r²SCAN+rVV10 gives AuGaSe2 (space group I-42m) a calculated minimum direct band gap with spin-orbit coupling of 1.61 eV. r²SCAN predicts that Cd2ScSbO6 (space group R3) has a calculated minimum direct band gap with spin-orbit coupling of 2.63 eV. r²SCAN+rVV10 predicts that RbBiTe₂ (space group R-3m, no. 166) has a calculated minimum direct band gap with spin-orbit coupling of 0.79 eV. r²SCAN gives Ac₂(CN₂)NI (space group Cmmm, no. 65) a calculated minimum direct band gap with spin-orbit coupling of 2.40 eV. r²SCAN gives SrHfS3 (space group Pmc21) a calculated minimum direct band gap with spin-orbit coupling of 1.11 eV. r²SCAN+rVV10 gives C₁₆H₃₆I₈N₄O₄Pb₃ (space group P-1, no. 2) a calculated minimum direct band gap with spin-orbit coupling of 2.75 eV. r²SCAN predicts that KLiHgS₂ (space group I-4m2, no. 119) has a calculated minimum direct band gap with spin-orbit coupling of 1.42 eV. r²SCAN+rVV10 gives CsNa₂BiCl₆ (space group R3, no. 146) a calculated minimum direct band gap with spin-orbit coupling of 3.39 eV. r²SCAN+rVV10 predicts that Ba₅BiSbO₂ (space group P4/mmm, no. 123) has a calculated minimum direct band gap with spin-orbit coupling of 0.30 eV. r²SCAN+rVV10 predicts that SnTeS4 (space group P2/m) has a calculated minimum direct band gap with spin-orbit coupling of 1.25 eV. r²SCAN predicts that Cu₂WO₄ (space group P-1, no. 2) has a calculated minimum direct band gap with spin-orbit coupling of 1.25 eV. Experimentally, Cu2WO4 (P1) has a band gap of 1.97 eV (powder, diffuse reflectance). r²SCAN predicts that lead indium tantalate (space group C2/m, no. 12) has a calculated minimum direct band gap with spin-orbit coupling of 2.53 eV. r²SCAN+rVV10 gives Cs₃CaIn₃I₈ (space group R-3m, no. 166) a calculated minimum direct band gap with spin-orbit coupling of 3.06 eV. r²SCAN+rVV10 gives CsHg₂InBr₈ (space group P-1, no. 2) a calculated minimum direct band gap with spin-orbit coupling of 2.18 eV. r²SCAN+rVV10 predicts that TlGeCl3 (space group P21/m) has a calculated minimum direct band gap with spin-orbit coupling of 3.39 eV. r²SCAN+rVV10 predicts that TlAgBeBr₄ (space group P2₁/m, no. 11) has a calculated minimum direct band gap with spin-orbit coupling of 3.32 eV.